First-principles data

Task: estimate the r²SCAN result for orthorhombic molybdenum nickel boride.
Answer: density 8.85 g/cm³, energy relative to competing phases -24 meV atom⁻¹, E_coh per atom 6.16 eV atom⁻¹ and density of states at the Fermi level 0.35 per eV per atom
Experimentally, it has a density of 8.4 g/cm³.

Q: What does r²SCAN give for Sr2MnReO6 [P21/c]?
A: The density is 6.77 g/cm³, the energy relative to competing phases is 1 meV atom⁻¹, the E_coh per atom is 5.64 eV atom⁻¹ and the density of states at the Fermi level is 0.20 per eV per atom.

Q: What does GGA-PBEsol give for rock-salt HfN [Fm-3m]?
A: The density is 14.12 g/cm³, the ⟨d_NN⟩ is 2.245 Å, the length of lattice vector a is 4.490 Å and the mean Hf-site bond distance (CN = 6) is 2.245 Å.
When HfN (Fm-3m) is measured, the density is 13.8 g/cm³ and a = 4.512 Å (cubic, 298 K, X-ray diffraction).

Task: estimate the GGA-PBEsol result for HgTe [F-43m].
Answer: density 7.873 g/cm³, ⟨d_NN⟩ 2.822 Å, length of lattice vector a 6.518 Å and mean Hg-site bond distance (CN = 4) 2.822 Å
As measured, it has a density of 8.17 g/cm³ and a = 6.453 Å.

Q: What does r²SCAN give for MnAlSi [I4mm]?
A: The density is 5.13 g/cm³ and the E_coh per atom is 4.12 eV atom⁻¹.

Task: estimate the r2SCAN+rVV10 result for CsRbCa2F6 [Fm-3m].
Answer: density 3.86 g/cm³, energy relative to competing phases 3 meV atom⁻¹ and E_coh per atom 4.91 eV atom⁻¹

Task: estimate the r²SCAN result for LiCu2S2 [P3m1].
Answer: density 4.26 g/cm³, energy relative to competing phases 33 meV atom⁻¹, E_coh per atom 3.67 eV atom⁻¹ and density of states at the Fermi level 0.45 per eV per atom

Task: estimate the r2SCAN+rVV10 result for Tl4(CO3)ICl [Pmm2].
Answer: density 7.13 g/cm³ and E_coh per atom 3.93 eV atom⁻¹

Task: estimate the r²SCAN result for Na2TiTeO6 [R3].
Answer: density 4.26 g/cm³, energy relative to competing phases -41 meV atom⁻¹ and E_coh per atom 4.74 eV atom⁻¹

Task: estimate the r²SCAN result for Ti3CrNiH5 [Imm2].
Answer: density 4.92 g/cm³, energy relative to competing phases 151 meV atom⁻¹, E_coh per atom 3.71 eV atom⁻¹ and density of states at the Fermi level 0.48 per eV per atom

Q: What does r²SCAN give for LiZnVO4 (lithium zinc vanadate) [Imma]?
A: The density is 4.42 g/cm³, the energy relative to competing phases is 20 meV atom⁻¹ and the E_coh per atom is 5.03 eV atom⁻¹.
Experimentally, LiZnVO4 (spinel, Fd-3m) has a density of 4.34 g/cm³ (high-pressure spinel form, X-ray density).

Task: estimate the r²SCAN result for YS2 [P21/c].
Answer: density 4.19 g/cm³, energy relative to competing phases 17 meV atom⁻¹ and E_coh per atom 5.33 eV atom⁻¹
Measurements on YS2 (phase not stated) find a density of 4.25 g/cm³.

Q: What does r²SCAN give for Ni16N3 [R-3m]?
A: The density is 8.47 g/cm³, the energy relative to competing phases is 93 meV atom⁻¹, the E_coh per atom is 4.58 eV atom⁻¹ and the density of states at the Fermi level is 1.10 per eV per atom.

Task: estimate the r2SCAN+U result for Cs3CoO3Br [P-1].
Answer: density 4.55 g/cm³ and energy relative to competing phases 14 meV atom⁻¹

Q: What does GGA-PBE give for PaUTiO6 [Pc]?
A: The density is 8.95 g/cm³, the energy relative to competing phases is 31 meV atom⁻¹, the E_coh per atom is 7.40 eV atom⁻¹ and the density of states at the Fermi level is 0.84 per eV per atom.

Task: estimate the r²SCAN result for LiCrSe2 [P-3m1].
Answer: density 4.88 g/cm³, energy relative to competing phases -61 meV atom⁻¹ and E_coh per atom 3.65 eV atom⁻¹